First-principles data

DFT (r2SCAN) gives NaGaF₄ (space group Pbcn, #60) a ΔE_f of -2.98 eV/atom. r2SCAN+D3(BJ) predicts that Hf₃ZrS₄Se₄ (space group P-3m1, #164) has a ΔE_f of -1.72 eV/atom. r2SCAN+rVV10 gives C₂₆H₃₀Co₂N₁₆O₆ (space group P-1, #2) a ΔE_f of -0.11 eV/atom. PBEsol+SOC gives Ta₃Ti₃WIr₅ (space group Cmm2, #35) (periodic 1/1 multilayer) (remark: doubtful: it includes the strain energy of another functional's geometry) a ΔE_f of -0.58 eV/atom. DFT (r2SCAN) gives SrCuZn₂F₈ (space group Cmmm, #65) a ΔE_f of -2.73 eV/atom. DFT (r2SCAN) gives calcium hafnium oxide (space group P4mm, #99) a ΔE_f of -3.52 eV/atom. Experiment gives CaHfO3 (Pnma) a formation enthalpy of -425.1 kcal/mol (298 K). r2SCAN+rVV10 predicts that K₃Tc₄O₁₂ (space group P23, #195) has a ΔE_f of -1.75 eV/atom. SG4 gives In₂Ga (space group C2/m, #12) a ΔE_f of 0.02 eV/atom. DFT (r2SCAN) predicts that AmB₂O₄Cl (space group P-1, #2) has a ΔE_f of -2.73 eV/atom. HSE06+D3 gives Ga12PoS11 (space group P321) a ΔE_f of -0.70 eV/atom. DFT (r2SCAN) predicts that BaAgCuZn (space group R3m) has a ΔE_f of -0.15 eV/atom. rev-vdW-DF2 gives Th2IrBr2 (space group R-3m) a ΔE_f of -1.37 eV/atom. hybrid DFT (HSE06) gives Li10Mg2O7 (space group C2/m) a ΔE_f of -2.03 eV/atom. DFT (r2SCAN) gives Pu₂O(PO₄)₂ (space group Cmce, #64) a ΔE_f of -2.96 eV/atom. vdW-DF-cx predicts that Zn₂In₂S₅ (space group R3m, #160) has a ΔE_f of -0.63 eV/atom. r2SCAN+rVV10 predicts that Rb₂ScPaSe₄ (space group P2/m, #10) has a ΔE_f of -1.69 eV/atom. DFT (r2SCAN) predicts that Cu₆GaGe (space group Pmm2, #25) has a ΔE_f of -0.04 eV/atom. DFT (r2SCAN) gives ZrNiAl (space group P-62c) a ΔE_f of -0.68 eV/atom. hybrid DFT (HSE06) predicts that La2Ti2O7 (space group P21) has a ΔE_f of -3.49 eV/atom. DFT (r2SCAN) predicts that Cs4EuMg3F12 (space group R-3m) has a ΔE_f of -3.54 eV/atom. r2SCAN+rVV10 predicts that Zn₂Si₂As₃P (space group C2, #5) has a ΔE_f of -0.29 eV/atom. DFT (r2SCAN) gives Pt12ZnSb3 (space group P4/mmm) a ΔE_f of -0.22 eV/atom. DFT (r2SCAN) gives CaPtHf₂O₆ (space group Cmmm, #65) a ΔE_f of -3.02 eV/atom. DFT (PBE) gives antimony selenide iodide (space group Pnma, #62) a ΔE_f of -0.33 eV/atom. When it is measured, the formation enthalpy is -77.31 kJ/mol (powder, 298 K, electromotive force).